Simulation summary

| Formula | Symmetry | Case | expt. | Functional | Result |
|---|---|---|---|---|---|
| MoS6Ti2 | - | isolated sheet | - | LDA (VWN) | calculated band gap 0.0 eV |
| Tm2S3 | P63/mcm | - | Tm2S3 (R-3c): volume = 24.11 Å³/atom (diffraction) | DFT-r2SCAN | cell volume per atom 28 A^3/atom |
| Fe6O | P-31m, trigonal | - | - | PBEsol+DMFT | largest screened d-shell local moment in the paramagnetic phase 2.225 μB; largest unscreened (instantaneous) d-shell local moment 2.624 μB |
| Ni3Ti2Zn | P4/mmm, tetragonal | - | - | DFT-r2SCAN | density of states at the Fermi level 0.87 per eV per atom |